First-principles data

r2SCAN meta-GGA run on orthorhombic BaPd5Au7 (Imm2, orthorhombic) finished: N(EF) with SOC = 0.42 per eV per atom
r2SCAN+U run on BaFeSn2F8 (P-1) finished: μ_Fe = 3.42 μB
HSE06 hybrid DFT run on triclinic RbMnI3 (P-1, triclinic), neutral Li interstitial, periodic cell with 30 atoms finished: computed widest gap in the density of states around EF = 2.321 eV, computed HOMO-LUMO energy gap ΔEHL = 0.845 eV, net spin magnetic moment per cell = 1 μB, largest local spin magnetic moment μ_spin = 4.527 μB
r2SCAN+U run on monoclinic TlCo3O6 (C2/m, monoclinic) finished: shear modulus = 68.9 GPa, E = 177 GPa, Poisson ratio (ν) = 0.29, density = 7.16 g/cm³, incompressibility K = 136 GPa, universal anisotropy index A^U = 2.0
HSE06 hybrid DFT run on K2AgNiCl6 (I4/m) finished: size of the largest magnetic moment inside any nickel atomic sphere = 1.62 μB, size of the largest magnetic moment inside any silver atomic sphere = 0.35 μB
HSE06 hybrid DFT run on CrMo3C2N2 (P3m1) (remark: without LO-TO splitting) finished: highest optical phonon frequency at Γ = 736 cm⁻¹
r2SCAN meta-GGA run on Mn3CoAs4 (P2/m) finished: product of resistivity and electron mean free path along the least favourable axis = 18.8 ×10⁻¹⁶ Ω m², transport spin polarization = 88 %
r2SCAN+rVV10 run on monoclinic Rb3BiNp2Se6 (C2/m, monoclinic) finished: μ_Np = 3.76 μB
HSE06 hybrid DFT run on hexagonal ScAg2Al3 (P6/mmm, hexagonal), at the lattice parameters of ScCu2Al3 finished: lowest q = 0 optical phonon frequency ν_opt (minus sign if imaginary) = -72.24 cm⁻¹
r2SCAN meta-GGA run on YIr3B2 (P6/mmm) finished: mean atomic volume = 13.4 Å^3/atom [experiment: YIr3B2 (C2/m): volume 13.18 Å³/atom (diffraction)]
r2SCAN meta-GGA run on orthorhombic Al2Sn2S5 (Pna21, orthorhombic) (remark: signs depend on the cell's orientation) finished: electro-optic coefficient r33 = -11.9 pm/V, electro-optic coefficient r23 = -4.17 pm/V, electro-optic coefficient r42 = -1.13 pm/V, electro-optic coefficient r51 = -0.75 pm/V, electro-optic coefficient r13 = 0.52 pm/V
DFT (PBEsol) run on Ga4AsBi3 (I-42m) finished: lowest q = 0 optical phonon frequency ν_opt (minus sign if imaginary) = 35.06 cm⁻¹
r2SCAN meta-GGA run on monoclinic Ca2AlSbO6 (P21/c, monoclinic) finished: square root of the a-axis mean-square displacement of Ca at 298 K = 0.076 angstrom, rms displacement u_rms of Ca along [010] at T = 298 K = 0.078 angstrom, √⟨u_c²⟩ of Ca at 298 K = 0.076 angstrom, square root of the a-axis mean-square displacement of Al at 298 K = 0.060 angstrom, rms displacement u_rms of Al along [010] at T = 298 K = 0.059 angstrom, √⟨u_c²⟩ of Al at 298 K = 0.058 angstrom
r2SCAN meta-GGA run on tetragonal Ba4La2Cu2O9 (P-4n2, tetragonal) finished: density = 6.44 g/cm³
HSE06 hybrid DFT run on DyIr3B2 (P6/mmm), electrons finished: S (600 K, doping 1e+18 cm⁻³) = -12 μV K⁻¹, S (600 K, doping 1e+19 cm⁻³) = -12 μV K⁻¹, S (600 K, doping 1e+20 cm⁻³) = -12 μV K⁻¹, S (600 K, doping 1e+21 cm⁻³) = -12 μV K⁻¹
r2SCAN+U+rVV10 run on rhombohedral Cs3HgMn2Br9 (R3m, rhombohedral) finished: mean Bader basin volume V_Bader of Cs = 38.9 Å3, mean Bader basin volume V_Bader of Hg = 20.2 Å3, mean Bader basin volume V_Bader of Mn = 11.9 Å3, mean Bader basin volume V_Bader of Br = 36.8 Å3